Computed values

We ran PET-OMat-S (machine-learned potential) on antiperovskite InLa3N ((001) in-plane biaxial strain of +4.5%, no out-of-plane cell relaxation) and found that its lowest optical phonon at the zone centre (negative if imaginary) is 65.65 cm⁻¹.
When Ga2Ti3N (P4132) is calculated with r2SCAN meta-GGA, the energy of formation is -1.02 eV per atom.
We ran r2SCAN + spin-orbit coupling on conduction electrons in InBa3B9O18 (P63/m) and found that its Seebeck coefficient at 300 K (doping 1e+18 per cm³) is -432 μV/K, its Seebeck coefficient at 300 K (doping 1e+19 per cm³) is -238 μV/K and its Seebeck coefficient at 300 K (doping 1e+21 per cm³) is -11 μV/K.
When Mg2SiO4 (P-3m1) is calculated with GW (G0W0@r2SCAN), the calculated band gap is 8.35 eV. In the lab, Mg2SiO4 (forsterite, Pnma) shows a band gap of 8.7 eV (300 K, normal-incidence specular reflectance).
When F on the C site (F_C) in 4H-carborundum is calculated with HSE06 hybrid DFT, the net spin moment (charge +3) is 0 μB, the net spin moment (charge +1) is 0 μB, the net spin moment (charge 0) is 1 μB and the net spin moment (charge -1) is 0 μB.
We ran r2SCAN meta-GGA on CdMg3Ac4 (P4/mmm) and found that its energy of formation is -0.16 eV per atom.
We ran r2SCAN meta-GGA on InIr2Y3 (P4/mmm) and found that its volume is 22.3 Å³ per atom.
When Ca4PbTi3O12 (P-1) is calculated with r2SCAN meta-GGA, the density is 4.97 g/cm³, the energy above competing phases is 32 meV/atom and the cohesive energy is 6.01 eV/atom.
We ran r2SCAN meta-GGA on Cd2GeP4 (Pnma) (at 300 K) and found that its cubic forces at classical thermal displacements percent of harmonic is 17, its four phonon percent of heat carrying phonons scattering is 9 and its tunnelling percent of conductivity is 3.
When Al2Ca5Sb6 (Pbam) is calculated with r2SCAN+rVV10 shifted to the HSE06 gap, the refractive index at 589 nm (along a) is 3.98, the refractive index at 589 nm (along b) is 3.98 and the refractive index at 589 nm (along c) is 3.93.
We ran r2SCAN meta-GGA on CoHfLa (P4/nmm) and found that its nearest neighbours (La–Co) is 2.55 Å and its nearest neighbours (Hf–Co) is 2.60 Å.
We ran DFT (PBEsol) on L12 PtFe3 (biaxially strained by +1.5% in the (111) plane) and found that its density of states within about 0.2 eV of the Fermi level is 1.163 states/eV per atom, its mean Fermi velocity is 3.044 10⁵ m/s, its spin polarisation near the Fermi level is -44.17 %, its largest spin moment on one atom is 2.685 μB, its energy relative to the unstrained cell is 5.439 meV/atom and its mean in-plane stress, positive in tension is 4.449 GPa. When unstrained PtFe3 (Pm-3m) is measured, the ordered moment is 2.7 μB (for Fe).
When NiSi2 (Fm-3m) is calculated with r2SCAN meta-GGA, the superconducting temperature at other mu star (0.10) is 0.00 K and the superconducting temperature at other mu star (0.16) is 0.00 K.
When Pd5LuAs (P4/mmm) is calculated with r2SCAN meta-GGA, the mean interband ε2 from 800 to 2500 nm is 22.
We ran G0W0@r2SCAN, before the exciton on aluminium tetraoxycarbide (Cmc21) and found that its calculated band gap by G0W0, before the exciton is 6.25 eV.
We ran HSE06 hybrid DFT on Pt4S7Te (R3m) and found that its lowest optical phonon at the zone centre (negative if imaginary) is 86.41 cm⁻¹.
We ran r2SCAN+rVV10 with HSE06 band edges on the CeO2(110)/AlInP2(100) [zincblende (110)] interface and found that its valence offset (film less substrate) is -2.42 eV and its conduction offset (film less substrate) is -1.13 eV.
When indium sesquioxide (R3m) is calculated with r2SCAN meta-GGA, the hole mass (in the ab plane) is 2.7 m_e and the hole mass (along c) is 2.3 m_e.
When johachidolite AlCaB3O7 is calculated with r2SCAN meta-GGA, the elastic constant (C11) is 360 GPa, the elastic constant (C12) is 117 GPa, the elastic constant (C13) is 69.1 GPa, the elastic constant (C22) is 477 GPa, the elastic constant (C23) is 77.9 GPa and the elastic constant (C33) is 431 GPa.
When iron orthotantalate (I41md) is calculated with r2SCAN+U, the largest longitudinal piezoelectric strain coefficient is 1.4 pC/N, the largest longitudinal piezoelectric stress coefficient is 0.55 C/m², the largest transverse coefficient e31,f of a clamped film is 0.11 C/m², the hydrostatic piezoelectric coefficient is 1.0 pC/N, the least principal strain coefficient in a field along the polar axis is -0.2 pC/N and the largest piezoelectric shear coefficient is 2.2 pC/N.
We ran r2SCAN+rVV10 on the SrS(100)/BaHfN2(001) interface and found that its work of separation is 1.08 J/m², its shortest distance across is 2.94 Å and its interface dipole is 1.70 eV.
When C6H14AgClN2O4 (P21/m) is calculated with r2SCAN+rVV10 (remark: without LO-TO splitting), the top optical phonon is 3476 cm⁻¹.
When CuCa (Cmcm) is calculated with r2SCAN meta-GGA, the interband ε2 (0.5 eV) is 39, the interband ε2 (0.75 eV) is 41, the interband ε2 (1 eV) is 27, the interband ε2 (1.25 eV) is 15, the interband ε2 (1.5 eV) is 13 and the interband ε2 (2 eV) is 12.
We ran r2SCAN meta-GGA on AuPdCa2 (Fm-3m) and found that its elastic constant (C11) is 84.9 GPa, its elastic constant (C12) is 42.6 GPa and its elastic constant (C44) is 25.8 GPa.